| formula | symmetry | case | functional | remark | net moment [μB per atom] | experiment |
|---|---|---|---|---|---|---|
| NaLiMoBr6 | P-31c | - | r²SCAN+U+rVV10 | - | 0.2 | - |
| Y2FeC | Immm, No. 71 | - | PBEsol+SOC | - | 0.2 | - |
| Sn2GeO6 | P2_1/c, No. 14 | - | r²SCAN+rVV10 | - | 0.0 | - |
| TiTa4Nb3 | Pmmm | - | r²SCAN | - | 0.0 | - |
| NiNbF8 | P-1, No. 2 | - | r²SCAN+U+rVV10 | the magnetic order is undecided | 0.1 | - |
| Bi3InTe6 | Pm, No. 6 | - | r²SCAN+rVV10 | - | 0.0 | - |
| Fe10CoPd | C2/m, No. 12 | +2% uniaxial strain along [010] | GGA-PBEsol | - | 2.3 | - |
| Co2ZnC | R3m, No. 160 | - | r²SCAN | - | 0.0 | - |
| ordered K0.25Na0.75 | P6_3/mmc, No. 194 | - | r²SCAN | - | 0.0 | - |
| La2HfSe5 | Pnma, No. 62 | - | HSE | - | 0.0 | - |
| FePd6Ni2 | Fmmm, No. 69 | -1.2% biaxial strain in the (001) plane | GGA-PBEsol | - | 0.7 | - |
| CuCo2Se4 | C2/m | - | r²SCAN | - | 0.0 | - |
| LaVF7 | Pmmn | - | r²SCAN+U+rVV10 | - | 0.0 | - |
| MgMnO3 | R3c, No. 161 | - | HSE | - | 0.6 | - |
| V2MoO6 | P42/mnm | - | r²SCAN+U | - | 0.4 | - |
| Y14ScIn | P4/mmm, No. 123 | - | r²SCAN | - | 0.0 | - |
| Ag2HgSnTe4 | I-4 | - | r²SCAN+rVV10 | - | 0.0 | - |
| LiOsO4 | I-4m2, No. 119 | - | r²SCAN | the magnetic order is undecided | 0.0 | - |
| Ni4Sb3Te5 | R3 | - | r²SCAN+rVV10 | - | 0.0 | - |
| La4Ni3O10 | Cmce | - | r²SCANh | - | 0.2 | - |
| In4GaAs5 | R3m | - | HSEsol | - | 0.0 | - |
| CrTiIrO6 | P4_2nm, No. 102 | - | r²SCAN+U | - | 0.1 | - |
| Cs2LiFeCl6 | Fm-3m, No. 225 | - | r²SCAN+rVV10 | not the ground state | 0.5 | - |
| RhZn3As3 | P6_3/mmc, No. 194 | - | r²SCAN+rVV10 | - | 0.0 | - |
| SrFeIrSe6 | P312, No. 149 | - | r²SCAN | - | 0.3 | - |
| CrRuZn | I4mm, No. 107 | - | r²SCAN | - | 0.0 | - |
| GdAgTi2O6 | Cmc2_1, No. 36 | - | r²SCAN | - | 0.0 | - |
| MnFe | Cmmm, No. 65 | - | r²SCAN | doubtful: it relaxed to a cell whose proportions differ from the given one's by over 8% | 1.1 | - |
| MnCoRhSb | F-43m, No. 216 | - | r²SCAN | - | 1.5 | MnCoRhSb (alloy, F-43m): saturation moment per atom = 1.375 μB (5 K, SQUID magnetometry) |
| AgPdO2 | I4_122, No. 98 | - | r²SCAN | - | 0.0 | - |
| ScZrAs2 | R-3m, No. 166 | - | r²SCAN | - | 0.0 | - |
| double perovskite LiLa2RuO6 | - | - | r²SCAN | - | 0.0 | - |